Computed values

cubic zirconium trialuminide
functional: RPBE+SOC
density of states within about 0.2 eV of the Fermi level: 0.450 states/eV per atom

hcp cadmium
functional: DFT (PBEsol)
density of states within about 0.2 eV of the Fermi level: 0.280 states/eV per atom
mean Fermi velocity: 12.08 10⁵ m/s

Rb [Im-3m], at 6 GPa
functional: AM05
density of states within about 0.2 eV of the Fermi level: 0.937 states/eV per atom
mean Fermi velocity: 5.451 10⁵ m/s

ZrGa₂Al intermetallic [#225]
functional: AM05
density of states within about 0.2 eV of the Fermi level: 0.901 states/eV per atom
mean Fermi velocity: 4.590 10⁵ m/s

D022 titanium trialuminide [#139]
functional: DFT-LDA
density of states within about 0.2 eV of the Fermi level: 0.412 states/eV per atom
mean Fermi velocity: 4.772 10⁵ m/s

NbTaMo₂ intermetallic [#225]
functional: DFT (PBE)
density of states within about 0.2 eV of the Fermi level: 0.609 states/eV per atom
mean Fermi velocity: 7.776 10⁵ m/s

Cu₂Al₃ intermetallic [#164], (0001) in-plane biaxial strain of -1%
functional: rVV10
density of states within about 0.2 eV of the Fermi level: 0.278 states/eV per atom
energy relative to the unstrained cell: 2.372 meV/atom
mean in-plane stress, positive in tension: -2.421 GPa

NiAgRu₂ intermetallic [#139]
functional: DFT (PBE)
density of states within about 0.2 eV of the Fermi level: 1.253 states/eV per atom
mean Fermi velocity: 3.519 10⁵ m/s

titanium vanadium carbide TiVC₂ [#123], in the unit cell of TiNbC₂
functional: DFT (PBEsol)
density of states within about 0.2 eV of the Fermi level: 0.496 states/eV per atom
mean Fermi velocity: 3.864 10⁵ m/s

LaH [P63/mmc]
functional: r2SCAN meta-GGA
density of states within about 0.2 eV of the Fermi level: 0.623 states/eV per atom
mean Fermi velocity: 3.249 10⁵ m/s

silver [#225]
functional: DFT (PBEsol)
density of states within about 0.2 eV of the Fermi level: 0.263 states/eV per atom
mean Fermi velocity: 14.16 10⁵ m/s
shear modulus (Hill average): 34.87 GPa
Young's modulus (Hill average): 95.34 GPa
elastic constant C11: 144.2 GPa
elastic constant C12: 107.2 GPa
lab value: shear modulus = 28 GPa (approximate), Young's modulus = 75.8 GPa (298 K), C11 = 124 GPa (single crystal, 300 K), C12 = 93.4 GPa (fcc, 298 K)

zirconium hafnium carbide ZrHf₂C₃ [#164], in the unit cell of ZrTa₂C₃
functional: DFT (PBEsol)
density of states within about 0.2 eV of the Fermi level: 0.138 states/eV per atom

hexagonal close-packed rhenium
functional: DFT (PBE)
density of states within about 0.2 eV of the Fermi level: 0.810 states/eV per atom
mean Fermi velocity: 4.960 10⁵ m/s

molybdenum tungsten nitride MoWN₂ [#187]
functional: r2SCAN meta-GGA
density of states within about 0.2 eV of the Fermi level: 0.520 states/eV per atom
mean Fermi velocity: 6.335 10⁵ m/s
Drude plasma energy (mean over directions): 7.688 eV
Drude plasma energy (in the basal plane): 7.337 eV
Drude plasma energy (along c): 8.348 eV
resistivity times mean free path, ρλ (mean over directions): 5.639 10⁻¹⁶ Ω m²

B2 RuAl [Pm-3m], -2% biaxial strain in the (001) plane
functional: DFT (PBE)
density of states within about 0.2 eV of the Fermi level: 0.774 states/eV per atom
mean Fermi velocity: 5.600 10⁵ m/s
Drude plasma energy (mean over directions): 7.814 eV
Drude plasma energy (in the basal plane): 7.801 eV
Drude plasma energy (along c): 7.840 eV
resistivity times mean free path, ρλ (mean over directions): 5.572 10⁻¹⁶ Ω m²

HfTaCN [P4/mmm]
functional: r2SCAN meta-GGA
density of states within about 0.2 eV of the Fermi level: 0.311 states/eV per atom
mean Fermi velocity: 9.238 10⁵ m/s
Drude plasma energy (mean over directions): 8.061 eV
Drude plasma energy (in the basal plane): 8.067 eV
Drude plasma energy (along c): 8.048 eV
resistivity times mean free path, ρλ (mean over directions): 7.382 10⁻¹⁶ Ω m²